Fe2TaO5 (P-1)
functional: r2SCAN+U
remark: without LO-TO splitting
highest phonon wavenumber at q = 0 (without LO–TO splitting): 817 cm^-1

pyrochlore Sc2Si2O7 (Fd-3m), at 8 GPa
functional: AM05
remark: without LO-TO splitting
highest phonon wavenumber at q = 0 (without LO–TO splitting): 894 cm^-1

rock-salt cadmium(II) oxide, biaxial ε∥ = -1.5%, (110) plane
functional: PET-OMAD-S (machine-learned potential)
remark: without LO-TO splitting
highest phonon wavenumber at q = 0 (without LO–TO splitting): 302 cm^-1
measured: unstrained CdO (rocksalt, Fm-3m): highest zone-centre phonon 262 cm⁻¹ (infrared measurements)

Al3Ga3P2Sb4 (#156), -1.5% uniaxial strain parallel to [11-20]
functional: PBEsol
remark: without LO-TO splitting
highest phonon wavenumber at q = 0 (without LO–TO splitting): 416 cm^-1

Pb4AuRb3 (#59)
functional: r2SCAN
remark: without LO-TO splitting
highest phonon wavenumber at q = 0 (without LO–TO splitting): 127 cm^-1

Ti3Ni2Al (P4/mmm)
functional: PET-OMat-S (machine-learned potential)
remark: without LO-TO splitting
highest phonon wavenumber at q = 0 (without LO–TO splitting): 309 cm^-1

Ba5As4 (#64)
functional: r2SCAN+rVV10
remark: without LO-TO splitting
highest phonon wavenumber at q = 0 (without LO–TO splitting): 211 cm^-1

AgRb5O2Se (#123)
functional: MACE-MPA-0 (machine-learned potential)
remark: without LO-TO splitting
highest phonon wavenumber at q = 0 (without LO–TO splitting): 524 cm^-1

Cd3RuFe2 (#123)
functional: SevenNet-l3i5 (machine-learned potential)
remark: doubtful: it relaxed to a cell whose proportions differ from the given one's by over 8%; without LO-TO splitting
highest phonon wavenumber at q = 0 (without LO–TO splitting): 195 cm^-1

MoW3O12 (Pm), -0.8% biaxial strain in the (001) plane
functional: PET-MAD-S 1.6 (machine-learned potential)
remark: without LO-TO splitting
highest phonon wavenumber at q = 0 (without LO–TO splitting): 1037 cm^-1

TiTaMnNi (F-43m)
functional: r2SCAN
remark: without LO-TO splitting
highest phonon wavenumber at q = 0 (without LO–TO splitting): 265 cm^-1

HfBa2S4 (#139), biaxial ε∥ = -2.25%, (001) plane
functional: PBEsol
remark: without LO-TO splitting
highest phonon wavenumber at q = 0 (without LO–TO splitting): 423 cm^-1